{"compound": "monoclinic KN3O4 (potassium dinitramide)", "space_group": "P21/c", "method": "r2SCAN meta-GGA", "effective electron mass at 11° to the a direction [m₀]": 7.2, "electron effective mass at 11° from c* [m₀]": 22}
{"compound": "ScCo2SiB", "space_group": "I4mm", "method": "r2SCAN meta-GGA", "absolute value of eQV_zz/h at the cobalt nucleus [MHz]": 4.52, "position of the highest-frequency peak in the cobalt NQR spectrum [MHz]": 0.934, "principal component of the electric field gradient at the silicon site [×10²¹ V/m²]": 0.73, "EFG asymmetry parameter η at the Si site": 0.00, "principal component of the electric field gradient at the boron site [×10²¹ V/m²]": 0.47, "EFG asymmetry parameter η at the B site": 0.00}
{"compound": "BaSrCa2P2O", "space_group": "I4mm", "system": "+0.5% uniaxial strain along [001]", "method": "HSE06 hybrid DFT", "lowest zone-centre optic mode frequency (negative when imaginary) [cm^-1]": 82.20}
{"compound": "trigonal Li3LaBi2", "space_group": "P-3m1", "method": "HSE06 hybrid DFT", "calculated energy gap [eV]": 0.35}
{"compound": "orthorhombic TbPdAl", "method": "r2SCAN meta-GGA", "Im ε_inter at ħω = 3 eV": 9.0, "Im ε_inter at ħω = 5 eV": 8.0}
{"compound": "hexagonal CaCo3SnGe", "space_group": "P-6m2", "method": "HSE06 hybrid DFT", "lowest zone-centre optic mode frequency (negative when imaginary) [cm^-1]": 27.55}
{"compound": "rhombohedral TiVO3(10-14) surface", "space_group": "R3c", "method": "r2SCAN meta-GGA", "remark": "may be polar", "surface energy [J m⁻²]": 1.71}
{"compound": "BaLa2O2", "space_group": "P3m1", "method": "r2SCAN meta-GGA", "largest atomic magnetic moment [μ_B]": 0.19, "net magnetization [T]": 0.00, "magnitude of the spin polarisation of the Fermi-level density of states [%]": 0.00, "energy change from FM to the most stable non-FM ordering [meV per magnetic atom]": -10.3}
{"compound": "tetragonal WNi3In2", "space_group": "P4/mmm", "system": "keeping the WNi3Mg2 lattice", "method": "WC+SOC", "DOS within ~0.2 eV of E_F [states/eV per atom]": 0.652}
{"compound": "rhombohedral Cu3Mg2SbO6", "space_group": "R-3c", "method": "r2SCAN meta-GGA", "remark": "without LO-TO splitting", "highest-frequency Γ mode without LO–TO splitting [cm^-1]": 754}
{"compound": "orthorhombic Ba2Ca2Mg3", "space_group": "Cmmm", "method": "r2SCAN meta-GGA", "atomic volume [Å3/atom]": 39.5}
{"compound": "cubic SrMgSi", "space_group": "F-43m", "method": "DFT (PBEsol)", "highest Γ-point phonon frequency of the simulation cell [cm^-1]": 252.5, "mixing enthalpy with respect to Fm-3m Mg2Si and Fm-3m Sr2Si [meV atom⁻¹]": -26.01}
{"compound": "monoclinic CaBe8N6", "space_group": "C2/m", "method": "r2SCAN meta-GGA", "atomic volume [Å3/atom]": 7.4}
{"compound": "monoclinic PdGeS3", "space_group": "C2/m", "method": "r2SCAN+rVV10", "lattice parameter a [angstrom]": 14.18, "b [angstrom]": 3.462, "cell length c [angstrom]": 9.114, "experiment": "a = 14.217, b = 3.453, c = 9.079 Å (cell quoted from ICSD entry 408505, on the paper's own axes)"}
{"compound": "tetragonal MgCuAg2", "space_group": "I-4m2", "method": "r2SCAN meta-GGA", "atomic volume [Å3/atom]": 16.0}
{"compound": "hexagonal TiNbGaN", "space_group": "P-6m2", "method": "r2SCAN meta-GGA", "L*": 79, "colour parameter a*": -6, "b* value": 0.00, "metric chroma C*_ab": 6}
{"compound": "triclinic KBiCl6", "space_group": "P1", "method": "HSE06 hybrid DFT", "calculated energy gap [eV]": 3.06}
{"compound": "zinc-blende BP", "space_group": "F-43m", "method": "r2SCAN with the gap of HSE06, with independent particles", "Im(ñ) of the film at 365 nm": 0.00, "film RI at 365 nm": 3.20}
{"compound": "film of Zr (10-10) on Sc2O3 (100)", "method": "r2SCAN+rVV10", "minimum interfacial distance [angstrom]": 2.05, "interface dipole [eV]": 2.14}
{"compound": "monoclinic MgAl2Cl8 (magnesium tetrachloroaluminate)", "space_group": "C2/c", "method": "r2SCAN+rVV10", "minimum Al–Cl interatomic distance [angstrom]": 2.09, "minimum Mg–Cl interatomic distance [angstrom]": 2.50}
{"compound": "Nb3Te4", "space_group": "P63/m", "method": "r2SCAN meta-GGA", "temperature coefficient of resistance (TCR) at room temperature [% per K]": 0.35, "77 K resistivity [micro-ohm cm]": 90, "ρ_wire (8 nm, 300 K, best of three axes) [micro-ohm cm]": 170, "electronic mean free path λ at room temperature weighted by contribution to the current [nm]": 1.3, "Drude relaxation time at room temperature [fs]": 3.9, "Wiedemann–Franz estimate of κ_e at room temperature [W m-1 K-1]": 1.6}
{"compound": "AlInAs2 (112) [zincblende (110)] deposited on AlGaAs2 (100) [zincblende (110)], coincidence cell 3", "method": "HSE06 hybrid DFT", "remark": "not checked against measurements", "valence band offset (film relative to the substrate) [eV]": 0.15, "conduction band offset (film relative to the substrate) [eV]": -0.20}
{"compound": "monoclinic TaNbO4", "space_group": "C2/m", "method": "r2SCAN meta-GGA", "κ_L along the highest-κ direction at room temperature (r2SCAN, BTE) [W m-1 K-1]": 14.81}
{"compound": "ScZrBi", "space_group": "P4/nmm", "method": "N12", "atomic volume [Å3/atom]": 23.7}
{"compound": "cubic La4Ge3", "space_group": "I-43d", "system": "hole carriers", "method": "r2SCAN+SOC", "remark": "The undoped crystal's own electrons and holes change the coefficient by 10 μV/K or more up to 10¹⁹ per cm³ at 300 K, up to 10²⁰ at 600 K and up to 10²⁰ at 900 K, and the second set's often at heavier doping and lower temperature too. Those values, of which some even have their sign reversed, hang on the overlap, and on giving electrons and holes the same relaxation time. r2SCAN can close a real gap. HSE06 gives these bands no gap", "S at carrier concentration 1e+18 cm⁻³ and T = 300 K [μV K⁻¹]": -2, "S at carrier concentration 1e+19 cm⁻³ and T = 300 K [μV K⁻¹]": 36, "S at carrier concentration 1e+20 cm⁻³ and T = 300 K [μV K⁻¹]": 56, "S at carrier concentration 1e+21 cm⁻³ and T = 300 K [μV K⁻¹]": 38}
{"compound": "LiFeI4", "space_group": "P-42c", "method": "r2SCAN+U+rVV10", "energy above hull (E_hull) [meV atom⁻¹]": 64, "calculated density [g/cm³]": 4.17, "DFT+SOC formation energy [eV per atom]": -0.596}
{"compound": "monoclinic Ba2GeP2", "space_group": "P21/c", "system": "phosphorus monovacancy, Wyckoff site 4e at 0.24, 0.6, 0.66, growth conditions giving the lowest defect formation energy", "method": "r2SCAN+rVV10 with HSE06 band edges", "remark": "further charges may be stable", "formation energy with the Fermi level at midgap [eV]": 0.59}
{"compound": "Sr2LaInSe4", "space_group": "P2/m", "method": "r2SCAN+rVV10", "ratio of bulk modulus to shear modulus": 1.87, "longitudinal elastic wave velocity (v_l) [km s⁻¹]": 3.92, "v_t [km s⁻¹]": 2.19, "v_m [km s⁻¹]": 2.43, "θ_D [K]": 232, "κ_min [W m-1 K-1]": 0.47}
{"compound": "CuIn3Sb2Te2", "space_group": "P-4m2", "system": "(100) surface", "method": "r2SCAN+rVV10", "remark": "from the mean of two unlike faces", "surface ionisation energy I at the semilocal level [eV]": 4.68, "E_vac − E_CBM (semilocal DFT) [eV]": 4.56}
{"compound": "orthorhombic CsTbSiS4", "space_group": "P212121", "system": "at T = 300 K", "method": "r2SCAN+rVV10", "median speed of heat-carrying phonons along the lowest-κ direction [km s⁻¹]": 1.1, "median heat-carrier lifetime in the least thermally conductive direction [ps]": 14}
{"compound": "orthorhombic SrCaCuAs2", "space_group": "Cmc21", "method": "r2SCAN meta-GGA", "partial DOS of Sr 4d states at E_F per eV and Sr atom": 0.31, "partial DOS of Ca 3d states at E_F per eV and Ca atom": 0.19, "partial DOS of Cu 3d states at E_F per eV and Cu atom": 0.49, "partial DOS of As 4s states at E_F per eV and As atom": 0.012, "partial DOS of As 4p states at E_F per eV and As atom": 0.84}
{"compound": "YSb3S6", "space_group": "P21/m", "method": "HSE06 hybrid DFT", "calculated energy gap [eV]": 1.52}